The ionization potential is 652 kJ/mol for Nb, 684 kJ/mol for Mo, 687 kJ/mol for Tc, 710 kJ/mol for Ru, 720 kJ/mol for Rh and 804 kJ/mol for Pd.